Simulation summary

r2SCAN gives In2ScTi5Ag4 [I4/mmm] a volume of 18.3 Å³/atom.
r2SCAN+SOC gives Ti4Ni4In2BiSb [I-4] (biaxially strained by -1% in the (001) plane) a volume of 17.2 Å³/atom.
Experimentally, H8TiN2F6 (P-3m1) has a volume of 8.39 Å³/atom (diffraction). vdW-DF2 gives H8TiN2F6 [P-3m1] a volume of 8.7 Å³/atom.
r2SCAN predicts that Zr2VAl [P4/mmm] has a volume of 19.2 Å³/atom.
r2SCAN+rVV10 predicts that Sr5Sb2O2 [Ima2] has a volume of 29.2 Å³/atom.
r2SCAN gives Rb2ScIO6 [R-3m] a volume of 14.8 Å³/atom.
PBEsol predicts that Sb2RuFeO6 [Cm] has a volume of 12.9 Å³/atom.
As measured, KTe2O6 (C2/m) has a volume of 14.34 Å³/atom (diffraction). r2SCAN gives KTe2O6 [C2/m] a volume of 14.6 Å³/atom.
In experiments on Sr3TeO6 (P-1), the volume is 14.36 Å³/atom (296 K, diffraction). r2SCAN predicts that Sr3TeO6 [P21/c] has a volume of 14.9 Å³/atom.
r2SCAN predicts that Sr2IrB10 [Pbam] has a volume of 11.0 Å³/atom.
PBEsol gives AlInBi4Se8 [P2/m] (uniaxially strained by +1% along [100]) (remark: doubtful: it relaxed to a cell whose proportions differ from the given one's by over 8%) a volume of 26.0 Å³/atom.
r2SCAN+rVV10 predicts that Fr2Ni3S4 [Fmmm] has a volume of 24.6 Å³/atom.